DFT results

Q: What does HSE06 hybrid DFT give for AgGaS2 (P3m1) (keeping the AgAlS2 lattice)?
A: The mean NN distance is 2.424 Å and the average distance from the Ga site to its 6 nearest neighbors is 2.442 Å.

Q: What does rVV10 give for AuGaTe2 (P1) (+1% biaxial strain in the (001) plane)?
A: The min. optical phonon freq. at Γ (imag. as negative) is 24.65 cm^-1.

Task: estimate the GGA-PBEsol result for CaGeH6 (R-3).
Answer: crystallographic density Dx 2.600 g cm⁻³, mean NN distance 1.762 Å, length of lattice vector a 4.540 Å, c-axis lattice parameter 12.74 Å and average distance from the Ca site to its 6 nearest neighbors 2.241 Å

Task: estimate the r2SCAN meta-GGA result for ScNiAl3 (P21/m).
Answer: Sc 3d PDOS per atom integrated over occupied states 1.9, mean energy of the filled scandium 3d states measured from the Fermi level -1.70 eV, Ni 3d PDOS per atom integrated over occupied states 8.9, mean energy of the filled nickel 3d states measured from the Fermi level -2.50 eV, Al 3p PDOS per atom integrated over occupied states 2.3 and mean energy of the filled aluminum 3p states measured from the Fermi level -3.52 eV

Q: What does r2SCANh give for M'-YTaO4 (P2/c)?
A: The E_f is -3.6 eV/atom.
Experiment gives it a formation enthalpy of -2067 kJ/mol (M' monoclinic, powder, 298 K, oxide melt solution calorimetry with literature oxide enthalpies).

Q: What does r2SCAN meta-GGA give for Y3GeOS (P21/m)?
A: The interband contribution to ε2 at 3 eV is 6.3 and the interband contribution to ε2 at 5 eV is 5.8.

Task: estimate the r2SCAN meta-GGA result for an excess electron self-trapped as a small polaron in Hf3TiO8 (P-1).
Answer: energy gain of the trapped state over the delocalized state 0.73 eV, depth of the level below the bottom of the conduction band 1.51 eV, structural distortion energy ΔE_dist 0.78 eV and hopping energy barrier E_hop 0.26 eV

Q: What does r2SCAN meta-GGA give for Sc4Ni3 (C2/m)?
A: The real part of the dielectric constant at a wavelength of 633 nm is 0.17 and the imaginary part of the dielectric constant at a wavelength of 633 nm is 16.

Q: What does r2SCAN meta-GGA give for ScTiRuIr (F-43m)?
A: The Ir 5d PDOS per atom integrated over occupied states is 8.0 and the mean energy of the filled iridium 5d states measured from the Fermi level is -3.70 eV.

Q: What does HSE06 hybrid DFT give for Ca3CrO6 (R3)?
A: The calculated band-gap energy is 2.2 eV.

Task: estimate the r2SCAN+rVV10 with HSE06 band edges result for S on F's site in SnB2O3F2 (P31m) (remark: further charges may be stable).
Answer: no. of unpaired e⁻ (charge 0) 1 and no. of unpaired e⁻ (charge -1) 0.00

Q: What does r2SCAN+U and HSE06 give for Ni15Ti4O24 (P-3m1)?
A: The frequency of the most intense IR-active phonon is 622 cm^-1, the intensity of the strongest IR band is 7537 km/mol, the total intensity of the IR-active modes is 30636 km/mol and the highest LO frequency of the IR-active modes is 799 cm^-1.